{"formula": "LaNiIrGe2", "sg": "I-4m2", "xc": "r2SCAN meta-GGA", "cell volume per atom [Å³ per atom]": 18.2}
{"formula": "SrCaLaSbO6", "sg": "Pc", "xc": "r2SCAN meta-GGA", "cell volume per atom [Å³ per atom]": 14.1}
{"formula": "Mo-Pt-Rh compound Mo2PtRh", "sg": "I4/mmm", "xc": "r²SCAN+rVV10", "cell volume per atom [Å³ per atom]": 14.7}
{"formula": "B19 MoIr", "sg": "Pmma", "case": "+1% biaxial strain in the (001) plane", "xc": "HSEsol+SOC", "cell volume per atom [Å³ per atom]": 14.5, "experiment": "unstrained MoIr (Pmma): volume = 14.64 Å³/atom (diffraction)"}
{"formula": "Pb6S5 (lead sulfide)", "sg": "C2/m", "xc": "DFT (PBEsol)", "cell volume per atom [Å³ per atom]": 26.7}
{"formula": "Fe-Al compound Fe5Al6", "sg": "Immm", "xc": "r2SCAN meta-GGA", "cell volume per atom [Å³ per atom]": 13.3}
{"formula": "Sr2PdAg", "sg": "P4/mmm", "xc": "r2SCAN meta-GGA", "cell volume per atom [Å³ per atom]": 27.6}
{"formula": "FeAlO4 (iron aluminum oxide)", "sg": "I41md", "xc": "r²SCAN+U", "cell volume per atom [Å³ per atom]": 9.0}
{"formula": "Ho3Fe2Ge4 (holmium iron germanide)", "sg": "C2/m", "xc": "r2SCAN meta-GGA", "cell volume per atom [Å³ per atom]": 19.0}
{"formula": "InSbO4", "sg": "Cmcm", "xc": "r2SCAN meta-GGA", "cell volume per atom [Å³ per atom]": 14.5}
{"formula": "Au2InSn2Si3 (gold indium tin silicide)", "sg": "P3m1", "xc": "r2SCAN meta-GGA", "cell volume per atom [Å³ per atom]": 23.0}
{"formula": "ZrTiV2Mo4N8", "sg": "C2/m", "xc": "HSE06 hybrid DFT", "cell volume per atom [Å³ per atom]": 9.7}